Na2CdSnS4 in I-4, electrons / r²SCAN + SOC / Seebeck coefficient at 300 K (doping 1e+18 per cm³): -352 μV/K / Seebeck coefficient at 300 K (doping 1e+19 per cm³): -168 μV/K / Seebeck coefficient at 300 K (doping 1e+20 per cm³): -49 μV/K
orthorhombic AlMg₄Sc₃ in Immm / DFT (r2SCAN) / electrons per atom (filled shells, Sc 3d): 2.1 / band centre from the Fermi level (filled shells, Sc 3d): -1.17 eV / electrons per atom (filled shells, Al 3p): 2.8 / band centre from the Fermi level (filled shells, Al 3p): -2.18 eV
NaCl-type calcium selenide / diffusion Monte Carlo on cohesion (with LDA's fixed nodes, against r²SCAN) / correction by diffusion Monte Carlo to the cohesive energy: -0.06 eV per atom
Ti4CSb2N in P-3m1 / DFT (r2SCAN) / wavelength (dip in reflectance): 400 nm / reflectance (dip in reflectance): 40 %
cubic dicalcium silicide in Fm3̄m, at 600 K / DFT (r2SCAN) / median free path (heat carriers): 17 nm / median speed (heat carriers): 3.8 km/s / median lifetime (heat carriers): 4.2 ps
Y2PdSn3 in Cm / DFT (r2SCAN) / colour CIELAB (L*): 79 / colour CIELAB (a*): -2 / colour CIELAB (b*): 2 / colour CIELAB (C*): 3
Sc3FeSe6 in R-3 / HSE03 (remark: doubtful: the run may have ended in a false, metastable or unconverged electronic or spin state) / calculated band gap: 0.00 eV
monoclinic Cl₂Pb₃S₂ in C2/m / r²SCAN+rVV10 shifted to the HSE06 gap / refractive index at long wavelengths: 2.41 / electronic permittivity: 5.83 / refractive index at 589 nm: 2.61 / birefringence at long wavelengths: 0.303 / birefringence at 589 nm: 0.423 / onset of direct absorption at 1 per μm: 2.74 eV
triclinic BaIrO₄ in P1̄ / DFT (r2SCAN) / volume: 16.4 Å³/atom
orthorhombic Al₃As₂P in Imm2, at 4 GPa / DFT-PBEsol / calculated band gap: 1.22 eV
hexagonal K₆P₄W in P6₃mc / r²SCAN+rVV10 / hole mass (in the ab plane): 3.0 m_e / hole mass (along c): 8.6 m_e
Ti4GaN2 in Cmcm / DFT (r2SCAN) / bulk modulus: 195 GPa
monoclinic C₆H₂F₄O₂ in P2₁/c, +3% biaxial strain in the (010) plane, other dimensions held / r²SCAN+D3(BJ) (remark: without LO-TO splitting) / highest zone-center phonon frequency: 3528 cm-1
monoclinic BaO₈P₂Si in C2/m, point defect As_Si / DD-RSH-CAM / transition level above valence band (+1/-1): 5.61 eV / transition level below conduction band (+1/-1): 4.29 eV / transition level above valence band (-1/-2): 7.73 eV / transition level below conduction band (-1/-2): 2.17 eV / transition level above valence band (-2/-3): 7.76 eV / transition level below conduction band (-2/-3): 2.14 eV
tetragonal AsCa₂H in P4/nmm / DFT (r2SCAN) / distance to the next valence band: 0.23 eV
tetragonal Co₂FeRh in I4̄m2 / PBEsol+DMFT / largest lasting moment of a d shell in the paramagnet: 1.801 μB / largest instantaneous moment of a d shell: 2.401 μB
orthorhombic LaO₅RhSi in P2₁2₁2₁, no spin / DFT (r2SCAN) / density: 6.06 g/cm³ / cohesive energy: 6.14 eV/atom
hexagonal vanadium monoselenide in P6₃/mmc / DFT (r2SCAN) / shear modulus: 51.6 GPa / Young's modulus: 128 GPa / Poisson ratio: 0.24 / density: 5.86 g/cm³ / hydrostatic bulk modulus: 83.6 GPa / universal anisotropy index: 0.77
tetragonal CuMo₂Ti₃ in P4/mmm / optPBE-vdW / formation energy: -0.11 eV/atom
monoclinic Al₂O₁₁Se₄ in Pc, at 600 K / DFT (r2SCAN) / lattice thermal conductivity within one 100 nm grain (a): 1.8 W/(m K) / lattice thermal conductivity within one 100 nm grain (b): 1.6 W/(m K) / lattice thermal conductivity within one 100 nm grain (c): 1.8 W/(m K)
cubic Gd₂O₃(110) with a hexagonal Cd(0001) overlayer / r²SCAN+rVV10 with HSE06 band edges (remark: this method failed a lab check: a barrier's change between two metals on one substrate; 4f levels left out) / electron barrier: 2.05 eV / hole barrier: 3.35 eV
monoclinic lead titanium oxide in P2₁/m / DFT (LDA) / volume: 14.3 Å³/atom; vs expt.: PbTiO3 (P4mm): volume 12.67 Å³/atom (158 K, diffraction)
A15 Ti3Hg in Pm-3n / DFT (r2SCAN) / volume: 17.3 Å³/atom; vs expt.: volume 17.44 Å³/atom (diffraction)
monoclinic Cs₄O₅Rb₂Zn₂ in C2/m / DFT (r2SCAN) / distance to the next valence band: 0.00 eV